Within DFT-r2SCAN, tetragonal B2 Co5 Mg1 Y2 [P4/mbm, No. 127] is found to have a magnetic polarization J of 0.023 T and a spin polarisation P(EF) of -15 %.
Within DFT-r2SCAN, hexagonal As1 Ce1 Ni1 [P-6m2, No. 187] is found to have a magnetic polarization J of 0.20 T.
Within r²SCAN+U, monoclinic Cl6 Cs3 I2 U1 [C2/m, No. 12] is found to have a magnetic polarization J of 0.022 T.
orthorhombic Fe10 La1 Y1 [Pmmm, No. 47] was studied in DFT-r2SCAN, where its magnetic polarization J equals 1.55 T and its spin polarisation P(EF) equals -62 %.
hexagonal Co1 Mg4 Y9 [P6_3/mmc, No. 194] was studied in DFT-r2SCAN, where its magnetic polarization J equals 0.041 T and its spin polarisation P(EF) equals -18 %.
Within r²SCAN+rVV10, CsBiCuBr6 [P1] is found to have a magnetic polarization J of 0.039 T.
When In1 Sc3 (P63/mmc) is measured, the saturation moment per atom is 0.03 μB. Within DFT-r2SCAN, orthorhombic In1 Sc3 [Pmmn, No. 59] is found to have a magnetic polarization J of 0.24 T and a spin polarisation P(EF) of 18 %.
Within r²SCAN+rVV10, C12H8N2O9P2VZn2 [P-1] is found to have a magnetic polarization J of 0.031 T.
orthorhombic Ca1 Cr2 S4 [Imma, No. 74] was studied in DFT-r2SCAN, where its magnetic polarization J equals 0.51 T.
Ni2RhIr3 [C2/c] was studied in DFT-r2SCAN, where its magnetic polarization J equals 0.086 T and its spin polarisation P(EF) equals -7 %.
Within r²SCAN+U, VPO4 [Cc] is found to have a magnetic polarization J of 0.39 T.
orthorhombic Ni3 O8 P2 [Cmce, No. 64] was studied in r²SCAN+U, where its magnetic polarization J equals 0.19 T.
tetragonal Pt1 Sb2 Ti5 [I4/mcm, No. 140] was studied in DFT-r2SCAN, where its magnetic polarization J equals 0.15 T and its spin polarisation P(EF) equals -14 %.
Within DFT-r2SCAN, Fe5Rh3 [Im-3m] is found to have a magnetic polarization J of 2.06 T and a spin polarisation P(EF) of -43 %.
In the lab, Cu1 Fe2 Ga1 (F-43m) shows a saturation moment per atom of 0.85 μB (polycrystal, 5 K, SQUID magnetometry at 5 T). Within DFT-r2SCAN, tetragonal Cu1 Fe2 Ga1 [P4/mmm, No. 123] is found to have a magnetic polarization J of 1.21 T and a spin polarisation P(EF) of -34 %.